## K2Na2Cu4Te3Se (#8)
GGA-PBEsol results
volume: 25 Å³/atom

## (010)-oriented In3Ga2As4Sb surface (#8), 6.4 Å thick film
LDA results
surface electron affinity: 4.7 eV

## Cs2In4O7 (#162)
r²SCAN results
mean Bader basin volume (Cs): 28.1 Å³
mean Bader basin volume (In): 13.2 Å³
mean Bader basin volume (O): 14.7 Å³

## RuMoS4Cl (#129)
r2SCAN+rVV10 results
remark: without LO-TO splitting
highest zone-center phonon frequency: 518 cm-1

## SrHfF6 (#67)
r²SCAN results
energy above hull: 0.0 meV/atom
cohesive energy: 5.86 eV/atom
density: 5.79 g/cm³
formation energy with spin-orbit coupling: -4.181 eV/atom

## LiCO2Br (Pmmn)
r2SCAN+rVV10 shifted to the HSE06 gap results
refractive index at 589 nm (along a): 1.82
refractive index at 589 nm (along b): 1.58
refractive index at 589 nm (along c): 1.58

## trigonal Se (#154)
BLYP results
remark: it relaxed far from the starting structure
volume: 119 Å³/atom
expt.: volume = 26.10 Å³/atom (diffraction)

## Sr3Pm2PuN6 (#12)
r²SCAN results
electron density of states mass: 5.8 m_e
effective density of conduction states at 300 K: 3.5e+20 per cm³
distance to the next conduction band of its spin: 0.01 eV
distance to the conduction bottom of the other spin: 0.33 eV
hole mass: 0.92 m_e
hole density of states mass: 0.92 m_e

## (111)-oriented CsCl-type CaPd surface, top layer a half-occupied layer of Ca, then Pd
r²SCAN results
work function: 2.7 eV

## CuLu3Sb2Te2 (#115)
r²SCAN results
lowest optical phonon at the zone centre (negative if imaginary): 19.15 cm⁻¹

## YPtSn (#186)
r²SCAN results
volume: 22 Å³/atom

## Sc2NiGe3 (Cm)
r²SCAN results
plasma frequency: 3.22 eV
rms Fermi velocity: 3.30 ×10⁵ m/s
resistivity times mean free path: 16.6 ×10⁻¹⁶ Ω m²
lowest plasma frequency: 2.88 eV
highest plasma frequency: 3.47 eV
resistivity times mean free path along best axis: 13.2 ×10⁻¹⁶ Ω m²